Simulation summary

Formula	Space group	Case	measured	Functional	Result
InBAs2	P-4m2	-	-	PET-OMAD-S (machine-learned potential)	lowest optical phonon at the zone centre (negative if imaginary) 64.21 cm⁻¹
Zr2Ag	I4/mmm	+1.5% biaxial strain in the (001) plane, other dimensions held	-	PBEsol	lowest optical phonon at the zone centre (negative if imaginary) 113.3 cm⁻¹; resistivity from phonons at 300 K (in the basal plane) 29.92 μΩ cm; resistivity from phonons at 300 K (along c) 22.31 μΩ cm; electron-phonon coupling constant λ 0.366; electrons' mean free path at 300 K 6.708 nm
half-Heusler LiZnN	-	at 5 GPa	-	PBEsol	lowest optical phonon at the zone centre (negative if imaginary) 366.0 cm⁻¹; mean lattice thermal conductivity at 300 K 18.94 W/(m K); mean lattice thermal conductivity at 300 K with a single isotope of each element 23.55 W/(m K)
AlB2-type YB2	-	-	-	PBE	lowest optical phonon at the zone centre (negative if imaginary) 346.9 cm⁻¹
AlBNP	P3m1	-	-	PBEsol	lowest optical phonon at the zone centre (negative if imaginary) 178.3 cm⁻¹
zinc-blende CdTe	-	-1% biaxial strain in the (001) plane	-	LDA	lowest optical phonon at the zone centre (negative if imaginary) 149.5 cm⁻¹
α-LiAlO2	R-3m	-1.5% uniaxial strain along [0001]	unstrained LiAlO2 (P41212): thermal conductivity = 13.5 W/(m K) (300 K, experimental value quoted from Ortiz et al.)	PET-OMat-S (machine-learned potential)	lowest optical phonon at the zone centre (negative if imaginary) 244.6 cm⁻¹; mean lattice thermal conductivity at 300 K 19.92 W/(m K); lattice thermal conductivity across the c axis at 300 K 24.93 W/(m K); lattice thermal conductivity along the c axis at 300 K 9.889 W/(m K); mean lattice thermal conductivity at 300 K with a single isotope of each element 20.54 W/(m K)
B2 PdCu	Pm-3m	-1% uniaxial strain along [110]	-	MEAM (force field)	lowest optical phonon at the zone centre (negative if imaginary) 172.8 cm⁻¹
anti-CdI2-type Ta2C	-	-2.4% biaxial strain in the (0001) plane	-	PET-MAD-S 1.6 (machine-learned potential)	lowest optical phonon at the zone centre (negative if imaginary) 117.9 cm⁻¹
cristobalite-type BPO4	-	-	-	PBEsol	lowest optical phonon at the zone centre (negative if imaginary) 225.2 cm⁻¹; mean lattice thermal conductivity at 300 K 49.12 W/(m K); lattice thermal conductivity across the c axis at 300 K 51.60 W/(m K); lattice thermal conductivity along the c axis at 300 K 44.17 W/(m K); mean lattice thermal conductivity at 300 K with a single isotope of each element 49.34 W/(m K)
half-Heusler LuPdSb	-	-	-	LDA	lowest optical phonon at the zone centre (negative if imaginary) 146.6 cm⁻¹
hcp Re	-	-2.4% biaxial strain in the (0001) plane	unstrained Re (P63/mmc): resistivity = 17.5 μΩ cm (single crystal, in the basal plane, 275 K), electron–phonon coupling constant = 0.46 (by McMillan's formula, McMillan formula from Tc and Debye temperature); unstrained Re (hcp, P63/mmc): resistivity = 17.63 μΩ cm (single crystal, along c, 300 K)	PBEsol	lowest optical phonon at the zone centre (negative if imaginary) 112.9 cm⁻¹; resistivity from phonons at 300 K (in the basal plane) 11.28 μΩ cm; resistivity from phonons at 300 K (along c) 7.979 μΩ cm; electron-phonon coupling constant λ 0.656; electrons' mean free path at 300 K 6.540 nm
Ti3Al	P63/mmc	-	-	PBEsol	lowest optical phonon at the zone centre (negative if imaginary) 142.1 cm⁻¹
CsK2Sb	Fm-3m	at 3 GPa	-	PBEsol	lowest optical phonon at the zone centre (negative if imaginary) 68.04 cm⁻¹; mean lattice thermal conductivity at 300 K 0.980 W/(m K); mean lattice thermal conductivity at 300 K with a single isotope of each element 0.985 W/(m K)
CdBeSSe	P3m1	-	-	PBEsol	lowest optical phonon at the zone centre (negative if imaginary) 61.94 cm⁻¹; mean electronic relative permittivity 6.240; mean lattice thermal conductivity at 300 K 12.83 W/(m K); lattice thermal conductivity across the c axis at 300 K 14.03 W/(m K); lattice thermal conductivity along the c axis at 300 K 10.44 W/(m K); mean lattice thermal conductivity at 300 K with a single isotope of each element 13.57 W/(m K)
NiAg3	P4/mmm	-1.5% uniaxial strain along [110]	-	EAM (force field)	lowest optical phonon at the zone centre (negative if imaginary) 80.24 cm⁻¹